Calculated properties

compound; space group; case; functional; remark; result; lab value
Sr3Er2UAs6; C2/m; -; r2SCAN+rVV10; -; "hole eff. mass (15° from bc-plane normal) 0.80 m_0; mh at 15° to [001] 2.0 m_0; mh* (∥ b) 2.4 m_0"; -
Pt2Cu3; R-3m; -; r2SCAN; -; volume 13.3 Å^3/atom; -
RbCN5O3; P21/c; -; r2SCAN; -; "nearest-neighbour bond length d(N–O) 1.23 Å; dNN(N–N) 1.31 Å; nearest-neighbour bond length d(C–N) 1.33 Å; nearest-neighbour bond length d(Rb–O) 2.95 Å"; -
MoTe2; P-6m2; Mo vacancy, site 2h at 1/3 2/3 0.32, in the growth that favours it most; r2SCAN+rVV10 with HSE06 band edges; further charges may be stable; "defect formation energy ΔHD,q (q = +2, EF = EV) 1.87 eV; defect formation energy ΔHD,q (q = +1, EF = EV) 2.28 eV; defect formation energy ΔHD,q (q = 0, EF = EV) 2.69 eV; defect formation energy ΔHD,q (q = -1, EF = EV) 3.43 eV; defect formation energy ΔHD,q (q = -2, EF = EV) 4.40 eV"; -
SrCa2Bi2; P-3m1; at 300 K; r2SCAN+rVV10; -; "intragranular κ_lat along the a axis (grain size 100 nm) 1.6 W/m-K; intragranular κ_lat along the b axis (grain size 100 nm) 1.6 W/m-K; intragrain lattice thermal conductivity along c for a grain size of 100 nm 1.6 W/m-K"; -
PrMnRhSi2; I-4m2; -; r2SCAN; 4f moments left out; magnetic moment 0.00 μB per atom; -
Ba5BiO7; C2/m; neutral Ba vacancy; r2SCAN+rVV10; -; ΔM_tot per vacancy 0.72 Bohr magnetons; -
LaMgIn2; Fm-3m; -; r2SCAN; -; formation energy from the elements -0.45 eV atom⁻¹; -
Cs2AgBiBr6; Fm-3m; at: X; a learned potential, harmonic, on a structure that the potential relaxed and DFT didn't; -; "MLIP-predicted lowest ω_opt(Γ) (< 0 if imaginary) -19 cm-1; ML-potential frequency of the top Gamma-point phonon excluding the LO shift 184 cm-1; MLIP-predicted frequency of the softest cell-doubling mode (negative for an unstable mode) -17 cm-1; MLIP minimum phonon frequency ω_min (negative if imaginary, otherwise 0) -19 cm-1; maximum phonon frequency (machine-learning potential) 191 cm-1; octahedral tilt mode frequency (machine-learned potential, negative if imaginary) -19 cm-1"; highest zone-centre phonon = 177.3 cm⁻¹ (single crystal, multi-wavelength Raman spectroscopy)
Bi3B6O14; P1; -; HSE06; -; "calculated Eg^dir 1.07 eV; calculated band gap including spin-orbit coupling 0.76 eV"; -
Cs3SrAg2(SCN)7; I-42m; -; r2SCAN; -; "ab-plane effective electron mass 1.5 m_0; conduction-band effective mass along c 15 m_0"; -
YPd5Au2; Pbam; -; r2SCAN; -; "intensity reflection coefficient at 450 nm 50 %; intensity reflection coefficient at 550 nm 54 %; intensity reflection coefficient at 633 nm 59 %; intensity reflection coefficient at 650 nm 60 %"; -